Calculated properties

DFT-PBEsol gives CsAuF6 in R-3 a V/N of 18.3 A^3/atom. hybrid DFT (HSE06) gives cubic Laves phase PuNi2 (remark: doubtful) a V/N of 15.4 A^3/atom. Measurements on it find a volume of 15.29 Å³/atom (diffraction). DFT-PBEsol gives Ni2AgSb in Fm-3m a V/N of 14.2 A^3/atom. DFT (r2SCAN) gives CdAlPTe in R3m a V/N of 26.6 A^3/atom. r2SCAN+rVV10 gives NiAuSn2Bi4 in P3m1 a V/N of 27.1 A^3/atom. DFT-PBEsol predicts that ScTiCu in P4/nmm has a V/N of 16.8 A^3/atom. r2SCAN+rVV10 gives CuSn2TeS3 in R-3m a V/N of 24.1 A^3/atom. rigid-ion Morse (force field) gives Zn3Al2O6 in R3m a V/N of 10.3 A^3/atom. DFT (r2SCAN) predicts that Ac3NbO6Cl3 in P2_1/m has a V/N of 17.9 A^3/atom. r2SCAN+rVV10 predicts that SrSnTe2 in P4/mmm has a V/N of 34.6 A^3/atom. DFT (r2SCAN) predicts that Na2Pr4O2Cl9 in P2_1/m has a V/N of 24.9 A^3/atom. In the lab, it shows a volume of 24.35 Å³/atom (diffraction). optB88-vdW predicts that ordered Hg0.2Zn0.8S in I-4 has a V/N of 20.9 A^3/atom. TM gives B4N2PAs in Pmm2 a V/N of 9.0 A^3/atom. DFT-PBEsol gives La3MnAlS7 in P6_3 (nonmagnetic calculation) a V/N of 21.3 A^3/atom. DFT (r2SCAN) predicts that KCd4Sb3 in P4/mmm has a V/N of 31.2 A^3/atom. MACE-MPA-0 (machine-learned potential) gives Rh3Al in Pm-3m a V/N of 14.1 A^3/atom. DFT (r2SCAN) predicts that tohdite (Al5O7(OH)) has a V/N of 8.4 A^3/atom. hybrid DFT (HSE06) gives γ-CuBr (P = 2 GPa) a V/N of 22.6 A^3/atom. In experiments on CuBr (F-43m) at ambient pressure, the volume is 23.09 Å³/atom (diffraction). r2SCAN+rVV10 predicts that C14H23NOSi in P-1 has a V/N of 8.4 A^3/atom. rVV10 predicts that Zr4Ta4TeSe3 in I4mm has a V/N of 21.8 A^3/atom. DFT (r2SCAN) predicts that BaMgIn2Sn in Imm2 has a V/N of 29.9 A^3/atom. DFT (r2SCAN) predicts that Ca2B6O11 in P21/c has a V/N of 9.7 A^3/atom. DFT (r2SCAN) predicts that Mg2RuZn6 in C2/m has a V/N of 16.1 A^3/atom. DFT (r2SCAN) gives Hf2Ge2TiO10 in R3m a V/N of 9.7 A^3/atom.